When trigonal KAgPdF6 (P312) is calculated with r2SCAN, the volume is 17 Å³/atom.
We ran PET-MAD-S 1.6 (machine-learned potential) on CaLi (Pm-3m) and found that its volume is 32 Å³/atom.
We ran PET-OMAD-S (machine-learned potential) on cubic Si4Ge3C (P-43m) and found that its volume is 18 Å³/atom.
When BaI4 (P-1) is calculated with r2SCAN+rVV10, the volume is 43 Å³/atom.
We ran r2SCAN on rhombohedral Cs2BrCl (R-3m) and found that its volume is 46 Å³/atom.
We ran r2SCAN on Ca2Pt2Zn (Cmmm) and found that its volume is 22 Å³/atom.
We ran r2SCAN on cubic La3HgN (Pm-3m) and found that its volume is 27 Å³/atom.
We ran r2SCAN on orthorhombic KCaO6(O2) (Iba2) and found that its volume is 17 Å³/atom.
When K2BrF (P4/mmm) is calculated with LDA, the volume is 27 Å³/atom.
We ran r2SCAN+rVV10 on NbSeI (R3m) and found that its volume is 27 Å³/atom. In the lab, NbSeI (F-43m) shows a volume of 25.95 Å³/atom (diffraction).
When Ho2CrO6 (P21/m) (no spin) is calculated with r2SCAN, the volume is 13 Å³/atom.
When monoclinic TlAcF6 (P2_1/m) is calculated with PBEsol, the volume is 14 Å³/atom.
When orthorhombic Pa3Ir (Pnma) is calculated with r2SCAN, the volume is 24 Å³/atom.
When rhombohedral NH4SnN2I3 (R3m) is calculated with r2SCAN, the volume is 28 Å³/atom.
We ran TPSS on tetragonal SnSi3 (P-4m2) (-1.6% uniaxial strain along [100]) and found that its volume is 23 Å³/atom.
When orthorhombic CsLaZnTe3 (Cmcm) is calculated with r2SCAN+rVV10, the volume is 38 Å³/atom. In experiments on it, the volume is 37.97 Å³/atom (153 K, diffraction).
When trigonal CaZn2As2 (P-3m1) is calculated with PBEsol, the volume is 20 Å³/atom. Measurements on it find a volume of 21.03 Å³/atom (diffraction).
When tetragonal antiperovskite Mn3GeN (I4/mcm) is calculated with PBE, the volume is 11 Å³/atom.
We ran SevenNet-l3i5 (machine-learned potential) on trigonal PtCu5 (P-3m1) and found that its volume is 13 Å³/atom.
We ran LDA on cubic SrTiO3 (Pm-3m) and found that its volume is 12 Å³/atom. Experimentally, it has a volume of 11.91 Å³/atom (diffraction).
We ran PBEsol on Li6BiSb (P4/mmm) (1 + 1 superlattice) and found that its volume is 18 Å³/atom.
When orthorhombic Cs2KAlAs2 (Immm) is calculated with r2SCAN+rVV10, the volume is 40 Å³/atom.
We ran PET-OMAD-S (machine-learned potential) on tetragonal Y2PS (P4/mmm) and found that its volume is 21 Å³/atom.
We ran PBEsol on hcp zinc and found that its volume is 14 Å³/atom. In the lab, Zn (P63/mmc) shows a volume of 15.21 Å³/atom (diffraction).
When HfNbC2 (P4/mmm) is calculated with PBE, the volume is 12 Å³/atom.
We ran r2SCAN+rVV10 on rhombohedral Ba5SrC12O12N12 (R32) and found that its volume is 13 Å³/atom.
When tetragonal Cs2MnPdCl6 (P4/mmm) is calculated with r2SCAN+U, the volume is 26 Å³/atom.
We ran r2SCAN+D4 on tetragonal silver sulfide (Ag2S) (P4_2/nnm) and found that its volume is 23 Å³/atom. Experimentally, Ag2S (P21/c) has a volume of 17.97 Å³/atom (diffraction).
When KAg3O2 (Ima2) is calculated with r2SCAN, the volume is 18 Å³/atom.
We ran PBE on Hg2ZnTe2Cl2 (I212121) and found that its volume is 33 Å³/atom.
When orthorhombic Pd4PbBi2P (Imm2) is calculated with r2SCAN, the volume is 21 Å³/atom.
When SOBr2 (Pca21) is calculated with r2SCAN+D4, the volume is 27 Å³/atom.